DFT results

With r2SCAN, we obtain for Rh2Mg2La [I4/mmm] an absorption cross section per unit volume of a small sphere in water from 400 to 700 nm of 14 μm²/μm³ and an absorption cross section per unit volume of a small sphere in water from 700 to 1350 nm of 5.0 μm²/μm³.
Calculations on RuFeBa3O8 [R3m] with MS0 yield a net spin moment of 0.15 μB per atom.
Calculations on NbAs [I41md] (-0.75% uniaxial strain along [110]) with r2SCAN yield an a-axis length of 3.443 Å, a unit-cell parameter c of 11.83 Å, a theoretical density of 7.952 g/cc, an average nearest-neighbor distance of 2.615 Å, a minimum first-shell distance around As of 2.615 Å and a d_max from As to its first coordination shell of 2.632 Å. In experiments on unstrained NbAs (I41md), a = 3.449, c = 11.665 Å. In experiments on unstrained NbAs (tetragonal, I41md), the density is 7.93 g/cm³.
With r²SCAN+rVV10, we obtain for Pt2AsTe [R3m] a ħω_p of 5.97 eV, a Fermi-surface rms average of vF of 8.69 ×10⁵ m/s, a product of electrical resistivity ρ and carrier mean free path λ of 12.6 ×10⁻¹⁶ Ω m², a lowest plasma frequency ωp of 4.33 eV, a ħω_p (max) of 6.64 eV and a best-axis ρλ of 10.4 ×10⁻¹⁶ Ω m².
With r2SCAN, we obtain for Fe3Sb [Fm-3m] a mean atoms-in-molecules (AIM) basin volume for Fe of 11.9 Å3 and a mean atoms-in-molecules (AIM) basin volume for Sb of 18.5 Å3.
With r2SCAN, we obtain for SnNiDy [Pnma] an average Bader charge of Dy of 1.53 e, an average Bader charge of Ni of -0.84 e and an average Bader charge of Sn of -0.69 e.
Calculations on Co3La2Si5 [Ibam] with r2SCAN yield a calculated electronic band gap of 0.00 eV.
Calculations on C6H16Cu2F4N2O6P2 [P21/c] with r²SCAN+rVV10 yield an effective mass of holes within the layers of 23 m_0, a hole DOS mass mdh of 14 m_0, an effective density of states for holes at T = 300 K of 1.3e+21 cm^-3, an energy separation to the next valence band of the same spin of 0.00 eV and a ΔE to VB top of opposite spin of 0.13 eV.
Calculations on CuAgNaBr5 [C2/c] with r²SCAN+U+rVV10 yield a formation energy relative to the convex hull of 81 meV/atom and a theoretical density of 4.41 g/cc.
Calculations on Ba3YIrO6 [R-3c] with r2SCAN yield an effective hole mass parallel to the ab plane of 6.2 m_0 and an effective mass of holes in the c direction of 6.7 m_0.
With r2SCAN, we obtain for Pd6ScSi2 [P-62m] a formation energy per atom of -0.62 eV per atom.
With MS1, we obtain for a CsO3Br(11-20) slab [R3m] (9.7 Å film) a calculated Eg^dir of 5.111 eV.
With HSE06, we obtain for F(O)–P(Si) in ZrSiO4 [I41/amd] an association energy (Fermi energy at the valence band edge, positive if bound) of -1.16 eV, an association energy (Fermi energy at mid-gap, positive if bound) of -1.16 eV and an association energy (neutral defects, positive if bound) of 2.86 eV.
With r²SCAN+D3(BJ), we obtain for S2As2O9 [P21/c] (at 1 GPa) an a-axis length of 6.628 Å, a b-axis length of 6.491 Å, a unit-cell parameter c of 15.93 Å, a theoretical density of 3.474 g/cc, an average nearest-neighbor distance of 1.539 Å and a minimum first-shell distance around O of 1.432 Å.
Calculations on post-perovskite MgGeO3 [Cmcm] with r2SCAN yield a Pugh's ratio B/G of 2.49, a speed of longitudinal sound waves of 7.41 km s⁻¹, a vt of 3.79 km s⁻¹, an average sound speed v_avg of 4.25 km s⁻¹, a θD of 605 K and a theoretical minimum κL of 1.9 W m-1 K-1. Experimentally, MgGeO3 (ilmenite structure, R-3) has a longitudinal speed of sound of 7.97 km/s (polycrystal) and a transverse speed of sound of 4.21 km/s (polycrystal).
With r2SCAN, we obtain for Mg5Cu [C2/m] a 3d-projected electron count per Cu site in the occupied bands of 9.9 and an occupied Cu 3d band center relative to the Fermi level of -3.30 eV.
With r2SCAN, we obtain for Ga4La9 [I4/m] a La 5d partial density of states at the Fermi level per eV per La atom of 0.91, a La 4f partial density of states at the Fermi level per eV per La atom of 0.11, a Ga 4s partial density of states at the Fermi level per eV per Ga atom of 0.024 and a Ga 4p partial density of states at the Fermi level per eV per Ga atom of 0.29.
Calculations on ZnCu2Pt [I-4m2] with r2SCAN yield a ħω_p of 7.22 eV, a Fermi-surface rms average of vF of 10.2 ×10⁵ m/s, a product of electrical resistivity ρ and carrier mean free path λ of 9.68 ×10⁻¹⁶ Ω m², a lowest plasma frequency ωp of 6.47 eV, a ħω_p (max) of 8.53 eV and a best-axis ρλ of 7.01 ×10⁻¹⁶ Ω m².
With r2SCAN, we obtain for TiSr6O8 [Fm-3m] a conduction-band Fröhlich electron–phonon coupling constant of 3.38, an e⁻ polaron binding energy of 211 meV, a polaronic electron mass of 1.9 m_0, a hole polaron coupling constant (Froehlich alpha) of 4.93, a polaronic binding energy of a hole of 316 meV and a mean polar LO phonon energy of 59 meV.
With r2SCAN, we obtain for Pt2Mg [I41/amd] a modulus of elasticity in shear of 74.5 GPa, a Young's modulus of elasticity of 196 GPa, a negative ratio of transverse to axial strain of 0.32, a theoretical density of 14.9 g/cc, a bulk modulus B of 180 GPa and an AU of 0.46.
Calculations on CaLaGa3O7 [P21] with r2SCAN yield an upper-bound estimate of the polarization reversal barrier Eb of 63.4 meV/atom, a polar double-well depth (upper bound) of 63.4 meV/atom and an energy difference ΔE (non-polar reference minus polar structure) of 63.4 meV/atom.
With HSE06, we obtain for MgCN2 [I-42d] a calculated electronic band gap of 5.46 eV.
With r2SCAN, we obtain for In2ZnCu5 [P4/mmm] a 3d-projected electron count per Cu site in the occupied bands of 9.8, an occupied Cu 3d band center relative to the Fermi level of -3.41 eV, a 3d-projected electron count per Zn site in the occupied bands of 10, an occupied Zn 3d band center relative to the Fermi level of -7.90 eV, a 5s-projected electron count per In site in the occupied bands of 1.3 and an occupied In 5s band center relative to the Fermi level of -6.74 eV.
Calculations on Sc(V) (q = 0) in VScF6 [Fm-3m] (32-atom cell) with r2SCAN yield an average nearest-neighbor outward relaxation at the defect site of 0.045 Å and a maximum atomic displacement in the host lattice of 0.045 Å.
Calculations on GaSr3O [Pm-3m] with HSEsol yield a mean density of states in a window of roughly ±0.2 eV centred on EF of 0.463 states/eV per atom.
Calculations on In3Cu2PdMg3 [P-62m] with r2SCAN yield a width of the hyperbolic frequency range of 0.00 eV and an average interband ε₂ between 800 and 2500 nm of 65.
Calculations on Bi8Pd3Pt [R-3] with optB88-vdW yield a mean density of states in a window of roughly ±0.4 eV centred on EF of 0.443 states/eV per atom.
Calculations on ThGeTe [I4/mmm] with r²SCAN+rVV10 yield a Th 6d partial density of states at the Fermi level per eV per Th atom of 0.11, a Th 5f partial density of states at the Fermi level per eV per Th atom of 0.12, a Ge 4s partial density of states at the Fermi level per eV per Ge atom of 0.023, a Ge 4p partial density of states at the Fermi level per eV per Ge atom of 0.22, a Te 5s partial density of states at the Fermi level per eV per Te atom of 0.002 and a Te 5p partial density of states at the Fermi level per eV per Te atom of 0.091.
With r²SCAN+U+rVV10, we obtain for Mn3Se4O12 [P21/c] a highest magnetic moment on any atom of 4.08 μ_B, a μ_0M_s of 0.00 T and a min(E_non-FM) − EFM of -15 meV per magnetic atom.
With HSE06, we obtain for Cs2GeO2S [C2/m] a calculated smallest direct gap of 4.37 eV and a calculated fundamental gap including spin–orbit effects of 4.37 eV.
Calculations on V5Pd4Pt [P4/mmm] with r2SCAN yield a calculated electronic band gap of 0.00 eV.
Calculations on WMnSrO6 [P312] with r2SCAN yield an elastic stiffness constant C44 of 42.59 GPa, a max. atomic spin moment ms of 2.831 μ_B, a Poisson's ratio νH in the Hill approximation of 0.304, a longitudinal wave velocity of the polycrystalline aggregate of 5.495 km s⁻¹, a polycrystalline shear wave velocity of 2.916 km s⁻¹ and a Debye temperature from elastic wave velocities of 408.8 K.